First-principles data

At the r²SCAN level, FeRh4ZnIn2 (space group P4/mmm, tetragonal) shows a compression modulus of 188 GPa.

According to r²SCAN, gallium trifluoride (space group R-3c, rhombohedral) has a compression modulus of 43 GPa. As measured, it has a bulk modulus of 28 GPa (powder, angle-dispersive X-ray diffraction up to 10 GPa).

According to PET-OMat-S (machine-learned potential), NbRu2Pt (space group P4/mmm) has a compression modulus of 257 GPa.

According to r²SCAN, Cr2GaN (space group P63/mmc, hexagonal) has a compression modulus of 152 GPa.

At the r2SCAN+rVV10 level, LaYTe2 (space group R3m, rhombohedral) shows a compression modulus of 62 GPa.

At the GGA-PBEsol level, ScTiCo4 (space group F-43m, cubic) shows a compression modulus of 204 GPa.

According to r2SCAN+U, Sr2DyMoO6 (space group P21/c, monoclinic) has a compression modulus of 146 GPa.

According to r²SCAN, VPd5Cu2 (space group P4/mmm, tetragonal) has a compression modulus of 179 GPa.

At the r²SCAN level, ScHf2Zr (space group Imm2) shows a compression modulus of 93 GPa.

At the HSE level, Cu2Au7 (space group P-31m, trigonal) shows a compression modulus of 142 GPa.

At the r2SCAN+U level, Ni5GeO4(BO3)2 (space group Pmc21, orthorhombic) shows a compression modulus of 185 GPa.

At the r2SCAN+rVV10 level, Ca9Zn(AsO4)6(O2) (space group P1, triclinic) shows a compression modulus of 71 GPa.

At the PET-OMAD-S (machine-learned potential) level, Ru3IrGa4 (space group Im-3m, cubic) shows a compression modulus of 211 GPa.

At the r2SCAN+U level, tetravanadium heptoxide (space group P-1, triclinic) shows a compression modulus of 217 GPa.

At the r²SCAN level, SrGa2Si2O8 (space group C2/c) shows a compression modulus of 84 GPa.

According to r2SCAN+D4, under hydrostatic pressure, TbPO4 (space group I41/amd) has a compression modulus of 154 GPa.

At the r²SCAN level, Ni2ZnSn (space group Fm-3m) shows a compression modulus of 156 GPa.

According to HISS, AlSiS3 (space group P-31m) has a compression modulus of 80 GPa.

According to r2SCAN+rVV10, La4Ti3O12 (space group R-3, rhombohedral) has a compression modulus of 171 GPa.

According to r²SCAN, L12 ScPt3 has a compression modulus of 219 GPa.

According to HSEsol, AuCu4Sn (space group F-43m, cubic) has a compression modulus of 130 GPa.

According to r²SCAN, Ti6Pd5Al (space group Immm) has a compression modulus of 154 GPa.

At the r²SCAN level, Sr2SnSe3F2 (space group Pnma, orthorhombic) shows a compression modulus of 46 GPa.

According to r²SCAN, LaRhCu (space group Imma, orthorhombic) has a compression modulus of 110 GPa.